Within r²SCAN+U, double perovskite Mn2CrSbO6 is found to have a heat of formation of -2.00 eV/atom. Sc2InN3 (I4/mmm) was studied in r²SCAN, where its average volume per atom equals 11.9 Å3/atom. LiB6C (#38) was studied in r²SCAN, where its heat of formation equals -0.27 eV/atom. Within PW91+SOC, ZrS (#129) is found to have a mean density of states in a window of roughly ±0.2 eV centred on EF of 0.621 states/eV per atom and a Fermi velocity averaged over the Fermi surface of 5.420 10⁵ m/s. Na4WO5 (P-1) was studied in GGA-PBE, where its density equals 4.74 g/cm³, its ΔE vs. competing phases equals -98 meV/atom and its energy of cohesion equals 4.81 eV/atom. Mg2TiTa3O12 (#35) was studied in r²SCAN (remark: the magnetic order is undecided), where its net magnetic moment μ equals 0.03 μB per atom. α-SnS (#62) (-1.2% biaxial strain in the (100) plane) was studied in rVV10, where its lattice parameter a equals 11.58 angstrom, its lattice parameter b equals 4.016 angstrom, its cell parameter along the c axis equals 4.381 angstrom, its density equals 4.916 g/cm³, its ⟨dNN⟩ equals 2.686 angstrom and its minimum distance from Sn to its nearest neighbors equals 2.686 angstrom. Measurements on SnS (Pnma) find a = 11.188, b = 3.977, c = 4.318 Å (295 K, powder XRD, on the paper's own axes). Measurements on unstrained SnS (herzenbergite, Pnma) find a density of 5.197 g/cm³ (calculated from X-ray cell). YbF2 (#225) (no spin) was studied in PBE0, where its calculated smallest direct gap equals 2.73 eV and its density equals 7.91 g/cm³. In experiments on YbF2 (cubic, Fm-3m), the density is 7.985 g/cm³. Within vdW-DF-cx, TlBi2O4Br (#123) is found to have a heat of formation of -1.10 eV/atom. Within r²SCAN+U, ZnFe2O4 (#166) is found to have a μ₀M (noncollinearity allowed) of 0.00 T and a net magnetization per magnetic atom after relaxation of the spin directions of 0.00 μB. Mg6Ta2SiC (#156) was studied in r²SCAN, where its average volume per atom equals 18.8 Å3/atom. AgCu2S2 (#113) (wavelength: 633, thickness: 200) was studied in GGA-PBEsol, where its minimum plasma frequency over polarization directions equals 1.94 eV, its principal plasma energy ratio ħω_p,mid/ħω_p,max equals 0.90, its R(633 nm) equals 17 %, its localized surface plasmon resonance quality factor −ε1/ε2 at 633 nm equals 0.00, its L* colour parameter equals 53 and its a* value equals -3. Li2CuFeF6 (#1) was studied in r²SCAN+U, where its average volume per atom equals 10.5 Å3/atom. Within HSEsol, FeP2 (#58) (on the lattice of RuP2) (remark: doubtful: the k-points may have missed a band edge, or a crossing of bands) is found to have a calculated smallest valence-to-conduction band gap at the same k-point of 1.688 eV. La2NiAs2 (#194) was studied in r²SCAN, where its G-modulus equals 45 GPa and its modulus of elasticity equals 114 GPa. Li2GeTeO6 (#146) was studied in HSE, where its calculated smallest direct gap equals 5.47 eV. Experimentally, Li2GeTeO6 (R3) has a band gap of 4.65 eV (powder, diffuse reflectance). VTiSi4 (#22) was studied in GGA-PBEsol, where its frequency of the lowest Γ-point optical mode (negative values denote imaginary frequencies) equals 187.3 cm⁻¹, its λ equals 0.193 and its electron mean free path at 300 K equals 15.18 nm. Cs2Se (#136) was studied in HSE, where its calculated band-gap energy equals 1.83 eV. Sr2Mg15Hg2 (#166) was studied in r²SCAN, where its average volume per atom equals 25.1 Å3/atom. 2H-SiC (P63mc) was studied in GGA-PBE, where its frequency of the lowest Γ-point optical mode (negative values denote imaginary frequencies) equals 257.1 cm⁻¹. Within r²SCAN, CsGdO2 (R3m) is found to have a density of 6.97 g/cm³, a ΔE vs. competing phases of 27 meV/atom and an energy of cohesion of 5.38 eV/atom. Mg3Rh (#123) was studied in r²SCAN, where its density equals 3.99 g/cm³, its ΔE vs. competing phases equals 32 meV/atom, its energy of cohesion equals 2.95 eV/atom and its DOS at EF equals 0.33 per eV per atom. Within r²SCAN, Y2MoO6 (#12) is found to have a density of 5.25 g/cm³, a ΔE vs. competing phases of 84 meV/atom and an energy of cohesion of 6.56 eV/atom. Within r²SCAN, Fe(OH)2F (#8) is found to have a net magnetic moment μ of 0.00 μB per atom.